DFT results

When Au$_{2}$Ga$_{2}$Sn in I4/mmm, #139 is calculated with r2SCAN, the average volume per atom is 20 A^3/atom.
When Li$_{3}$Ga$_{2}$ in R$\bar{3}$m, #166 is calculated with r2SCAN, the ρ$_{0λ}$ along c is 17.57 10⁻¹⁶ Ω m².
When ordered Cd$_{0.5}$Zn$_{0.5}$S$_{0.5}$Se$_{0.5}$ in P3m1, #156 is calculated with HSE06@PBE, the calculated minimum direct energy gap is 2.191 eV. Measurements on Cd0.5Zn0.5S0.5Se0.5 (wurtzite, P63mc) find a band gap of 2.45 eV (film, 300 K, optical transmission).
When B2 IrAl in Pm-3m (at 4 GPa) is calculated with AM05, the Drude plasma energy ħω_p averaged over directions is 4.354 eV and the direction-averaged ρλ is 23.46 10⁻¹⁶ Ω m².
We ran r2SCAN on K$_{4}$CoO$_{2}$I in Immm, #71 and found that its net magnetization is 0.0 μ_B/atom.
We ran r2SCAN on CoRuS$_{4}$ in P2$_{1}$/c, #14 and found that its ρ is 5.47 g/cm3, its energy relative to competing phases is 15 meV atom⁻¹, its crystal binding energy relative to isolated atoms is 4.37 eV/atom and its electronic density of states at the Fermi level N(E$_{F}$) is 0.18 per eV per atom.
We ran rev-vdW-DF2 on TaW$_{3}$ in Cmmm, #65 and found that its lowest zone-centre optic mode frequency (negative when imaginary) is 92.90 cm-1.
We ran PBEsol on titanium orthosilicate in I$\bar{4}$m2, #119 (+1.2% axial strain in the [110] direction) and found that its average volume per atom is 10 A^3/atom.